Simulation summary

* antifluorite magnesium silicide, at 6 GPa: HSE06 computed min. direct gap 2.800 eV; vs experimental value: Mg2Si (Fm-3m) at ambient pressure: smallest direct gap = 2.17 eV
* 2H-WS2 (P63/mmc), at 6 GPa: r2SCAN+rVV10 computed min. direct gap 2.021 eV; vs experimental value: WS2 (P63/mmc) at ambient pressure: smallest direct gap = 1.97 eV (spectroscopic ellipsometry)